DFT results

PET-MAD-S 1.6+D3(BJ) (machine-learned potential) run on La₂WN₄ [Fddd] finished: cell volume per atom = 16.8 Å³/atom
MACE-MPA-0 (machine-learned potential) run on SrRuCoO₆ [P3̄1m] finished: cell volume per atom = 13.5 Å³/atom
MACE-MPA-0 (machine-learned potential) run on Cr₂Ru₃Rh₃Cd₄ [Pmmm] finished: cell volume per atom = 15.7 Å³/atom
r²SCAN+SOC run on calcium iridate [P6₃22], (0001) plane strained biaxially by +1.5% finished: cell volume per atom = 13.8 Å³/atom [experimental value: unstrained CaIrO3 (Cmcm): volume 11.34 Å³/atom (298 K, diffraction)]